{"compound": "beta-As2Te3", "space_group": "R-3m", "method": "r²SCAN + spin-orbit coupling", "remark": "The undoped crystal's own electrons and holes change the coefficient by 10 μV/K or more up to 10¹⁸ per cm³ at 300 K, up to 10¹⁹ at 600 K and up to 10²⁰ at 900 K, and the second set's often at heavier doping and lower temperature too. Those values, of which some even have their sign reversed, hang on the gap, and on giving electrons and holes the same relaxation time. r2SCAN usually makes a gap too narrow. HSE06 gives these bands a gap of 0.38 eV", "Sa (undoped, 300 K) [μV K⁻¹]": -151, "Sa (undoped, 600 K) [μV K⁻¹]": -94, "Sa (undoped, 900 K) [μV K⁻¹]": -77, "undoped c-axis Seebeck coefficient at 300 K [μV K⁻¹]": 103, "undoped c-axis Seebeck coefficient at 600 K [μV K⁻¹]": 75, "undoped c-axis Seebeck coefficient at 900 K [μV K⁻¹]": 26}
{"compound": "K2YGaCl6", "space_group": "R3", "method": "r²SCAN+rVV10", "electron effective mass in the ab plane [mₑ]": 1.6, "electron effective mass along the c axis [mₑ]": 1.2}
{"compound": "C8H8Br2O2", "space_group": "P2_1/c", "method": "r²SCAN+rVV10 shifted to the HSE06 gap", "long-wavelength index of refraction": 1.79, "optical permittivity ε_opt": 3.19, "n at 589 nm": 1.83, "long-wavelength Δn": 0.148, "Δn at 589 nm": 0.166, "constringence": 21}
{"compound": "HfTaMoS6", "space_group": "R3", "method": "mBEEF", "remark": "doubtful: so small a gap may close between the k-points", "calculated band-gap energy [eV]": 0.1}
{"compound": "manganese(IV) selenite (Mn(SeO3)2)", "space_group": "P2_1/c", "method": "r²SCAN+U", "maximum local moment m_max [μ_B]": 2.62, "saturation magnetisation μ_0M_s [T]": 0.28, "energy change from FM to the most stable non-FM ordering [meV per magnetic atom]": 3}
{"compound": "cubic perovskite barium metatitanate", "method": "AK13", "mean high-frequency relative permittivity": 6.157, "directionally averaged long-wavelength refractive index": 2.481, "birefringence n∥ − n⊥ relative to the optic axis": 0.000, "measured": "refractive index 2.42 (cubic, paraelectric phase at the Curie point); BaTiO3 (P4mm): size of the birefringence 0.097 (single crystal, at 450 nm); BaTiO3 (tetragonal perovskite, P4mm): electronic permittivity 5.3 (single crystal, ellipsometry)"}
{"compound": "RbAgTmCl5", "space_group": "C2/c", "method": "r²SCAN+rVV10", "atomic volume [Å^3/atom]": 29}
{"compound": "indium gallium zinc oxide (InGaZnO4)", "space_group": "P2/m", "system": "vacancy–Ga defect pair (Va_Zn–Ga_Zn), chemically ordered alloy", "method": "HSE06", "remark": "the host may rearrange around Ga_Zn–v_Zn(+2); a lower state of Ga_Zn–v_Zn(+2) may be missing; the host may rearrange around v_Zn(+1); a lower state of v_Zn(+1) may be missing", "Eb for Ga_Zn⁺ + Va_Zn⁺ ⇌ (Ga_Zn-Va_Zn)²⁺ (energy cost of separating the pair) [eV]": 0.12}
{"compound": "amorphous 71HfO2·21.9Ta2O5·7.1Y2O3", "method": "r²SCAN+rVV10", "remark": "a learned potential made the glass", "Cahill-Pohl minimum thermal conductivity at 300 K [W m-1 K-1]": 0.90, "high-temperature limit of the Cahill-Pohl minimum thermal conductivity [W m-1 K-1]": 0.99, "longitudinal sound speed cL [km s⁻¹]": 4.72, "transverse sound velocity [km s⁻¹]": 2.48}
{"compound": "magnesium orthotellurate (Mg3TeO6)", "space_group": "R-3", "system": "Mg-on-Te antisite (Mg_Te), Wyckoff position 3a (0, 0, 0)", "method": "r²SCAN with HSE06 band edges", "ε(4-/3-) − Ev [eV]": 4.45, "Ec − ε(4-/3-) [eV]": 0.65}
{"compound": "La4InGe", "space_group": "P2_1/m", "system": "neutral native La interstitial (La_i), simulation box of 24 atoms", "method": "HISS", "electronic density of states near the Fermi level (within about 0.4 eV) [states/eV per atom]": 0.750}
{"compound": "RhTi3S6", "space_group": "R-3", "method": "r²SCAN", "Fermi-level density of states [per eV per atom]": 0.52}
{"compound": "NaAlSi3O8", "space_group": "P-1", "system": "calculated at 300 K", "method": "r²SCAN", "lattice contribution to the thermal conductivity along a within one grain of size 100 nm [W m-1 K-1]": 2.0, "b-axis lattice thermal conductivity of a single 100 nm grain [W m-1 K-1]": 1.9, "grain-interior phonon thermal conductivity parallel to c at 100 nm grain size [W m-1 K-1]": 1.7}
{"compound": "Mg2ZnTe3", "space_group": "Cc", "system": "native Mg interstitial (Mg_i), growth conditions giving the lowest defect formation energy", "method": "r²SCAN+rVV10 with HSE06 band edges", "defect formation energy at the valence band maximum (q = +2) [eV]": -1.10, "defect formation energy at the valence band maximum (q = 0) [eV]": 3.74}
{"compound": "chalcopyrite magnesium silicon diphosphide", "method": "AMSET without the carriers' screening of phonons (r²SCAN's bands fitted to HSE06's, with spin-orbit coupling)", "Fröhlich scattering fraction for electrons in the impurity-free crystal at 900 K [%]": 92, "thermoelectric power factor (PF) anisotropy ratio, best/worst axis, with electron doping optimised for the best axis (AMSET, T = 900 K)": 1.5, "AMSET-calculated best-axis power factor (PF) at 900 K, maximized over electron concentration [μW/(cm K²)]": 27.2, "electron conductivity σn at 900 K (10¹⁹ electrons/cm³, AMSET) [S/cm]": 72, "AMSET carrier mobility at an n-type doping level of 10¹⁹ cm⁻³ and T = 900 K [cm2/V·s]": 45}
{"compound": "RbAcCr2O8", "space_group": "P-3m1", "method": "r²SCAN shifted to the HSE06 gap", "threshold energy for direct absorption of 1 per micrometer [eV]": 4.29, "calculated absorption onset relative to the band gap [eV]": 0.00, "threshold energy for direct absorption of 10 per micrometer [eV]": 4.38, "direct absorption coefficient at 589 nm [per μm]": 0.00, "photovoltaic efficiency limit of a 0.5 μm film from direct optical transitions [%]": 0.0}
{"compound": "CaMnCl6", "space_group": "C2", "method": "rVV10", "largest atomic spin magnetic moment [μ_B]": 2.791}
{"compound": "Ag2SiTe3", "space_group": "Cc", "method": "r²SCAN+rVV10", "stiffness coefficient c46 [GPa]": -4.5}
{"compound": "monoclinic Cu2SiS3", "method": "HSE06", "calculated band-gap energy [eV]": 2.4, "measured": "band gap 2.56 eV (powder)"}
{"compound": "V5S4", "space_group": "I4/m", "system": "uniaxial strain ∥ [001]: +1%", "method": "r²SCAN", "electronic density of states near the Fermi level (within about 0.2 eV) [states/eV per atom]": 0.622, "strain-induced change in total energy [meV atom⁻¹]": 1.039, "σ (uniaxial, tension positive) [GPa]": 2.250}
{"compound": "Ca3AsN", "space_group": "Pnma", "method": "HSE06", "calculated smallest valence-to-conduction band separation at the same k-point [eV]": 1.70, "calculated fundamental gap including spin–orbit effects [eV]": 1.68}
{"compound": "Cs4RbKSb2", "space_group": "P-6m2", "method": "r²SCAN+rVV10 shifted to the HSE06 gap", "refractive index for 589 nm light polarised normal to the c axis": 2.21, "index of refraction along c at a wavelength of 589 nm": 2.89}
{"compound": "Ga8As7P", "space_group": "F-43m", "system": "electrons", "method": "r²SCAN + spin-orbit coupling", "thermoelectric power at 300 K and a carrier density of 1e+18 cm⁻³ [μV K⁻¹]": -158, "thermoelectric power at 300 K and a carrier density of 1e+19 cm⁻³ [μV K⁻¹]": -51, "thermoelectric power at 300 K and a carrier density of 1e+20 cm⁻³ [μV K⁻¹]": -87}
{"compound": "C10H12O14Y2", "space_group": "P-1", "method": "r²SCAN+rVV10", "shortest H–O distance [angstrom]": 0.98, "shortest H–C distance [angstrom]": 1.09, "shortest C–O distance [angstrom]": 1.25, "shortest Y–O distance [angstrom]": 2.22}
{"compound": "GeAsSe", "space_group": "Pnna", "method": "r²SCAN and r²SCAN+rVV10", "optical permittivity ε_opt": 8.72, "ionic dielectric constant": 2.08, "refractive index": 2.95, "birefringence": 0.398, "reflectivity below the band gap": 0.244, "high-frequency polarizability α∞ [Å³ per formula unit]": 13.3}
{"compound": "Sc3S4", "space_group": "C2/m", "method": "r²SCAN", "stiffness coefficient c44 [GPa]": 46.0, "stiffness coefficient c55 [GPa]": 47.7, "stiffness coefficient c66 [GPa]": 37.6, "stiffness coefficient c15 [GPa]": -0.6, "stiffness coefficient c25 [GPa]": 3.1, "stiffness coefficient c35 [GPa]": 11.8}
{"compound": "Mg8AgAu2", "space_group": "Immm", "method": "r²SCAN", "N(EF) with SOC [per eV per atom]": 0.32}
{"compound": "Al0.1875Ga0.8125N/AlN on GaN(0001)", "method": "HSE06 + spin-orbit coupling", "conduction band offset (second layer relative to the first layer) [eV]": 1.153, "calculated Eg(first layer) [eV]": 3.572, "calculated Eg(second layer) [eV]": 5.080}
{"compound": "EuSn3I8", "space_group": "R-3m", "method": "r²SCAN+rVV10", "number of electrons in occupied 5d states per Eu atom": 1.3, "number of electrons in occupied 4f states per Eu atom": 7.0, "centre of gravity of the occupied Eu 4f states with respect to the top of the valence band [eV]": -0.14, "number of electrons in occupied 5s states per Sn atom": 2.0, "centre of gravity of the occupied Sn 5s states with respect to the top of the valence band [eV]": -7.05, "number of electrons in occupied 5p states per Sn atom": 1.7}
{"compound": "ScFe3B2", "space_group": "P6/mmm", "method": "PET-OMat-S (machine-learned potential)", "atomic volume [Å^3/atom]": 11}
{"compound": "C14H22CuN4", "space_group": "P-1", "system": "at 1 GPa", "method": "M06-SX", "net spin moment [μB/atom]": 0.0}
{"compound": "IrPtB", "space_group": "P2_1/m", "method": "r²SCAN", "ωp [eV]": 6.58, "r.m.s. Fermi speed [×10⁵ m/s]": 7.23, "resistivity–mean free path product (ρλ) [×10⁻¹⁶ Ω m²]": 9.05, "minimum plasma frequency [eV]": 6.05, "maximum Drude plasma frequency [eV]": 7.07, "ρ0λ along the best axis [×10⁻¹⁶ Ω m²]": 7.47}